Computed values

According to r2SCAN meta-GGA, rhombohedral BaZn3V2O8(OH)2 in R-3m, rhombohedral (remark: has imaginary modes; without LO-TO splitting) has a top optical phonon of 3034 cm-1. At the r2SCAN meta-GGA level, tetragonal EuRu2Si2 in I4/mmm, tetragonal (remark: without LO-TO splitting) shows a top optical phonon of 397 cm-1. At the r2SCAN meta-GGA level, rhombohedral Pb2SnNbO6 in R3m, rhombohedral (remark: without LO-TO splitting) shows a top optical phonon of 574 cm-1. According to r2SCAN meta-GGA, trigonal SrLaIrO6 in P-31c, trigonal (remark: has imaginary modes; without LO-TO splitting) has a top optical phonon of 729 cm-1. At the SevenNet-l3i5 (machine-learned potential) level, Sr6SSe3Te2 in C2/m (remark: without LO-TO splitting) shows a top optical phonon of 159 cm-1. According to rVV10, 2H-MoTe2 (+1.5% shear strain between [1-100] and [0001]) (remark: without LO-TO splitting) has a top optical phonon of 271 cm-1. When unstrained MoTe2 (P63/mmc) is measured, the highest zone-centre phonon is 290 cm⁻¹ (micro-Raman). At the PET-OMAD-S (machine-learned potential) level, TiNi2 in Fd-3m (+1.6% uniaxial strain along [001], other dimensions held) (remark: without LO-TO splitting) shows a top optical phonon of 402 cm-1. According to optPBE-vdW, monoclinic ScNbO4 in C2/c, monoclinic (remark: without LO-TO splitting) has a top optical phonon of 785 cm-1.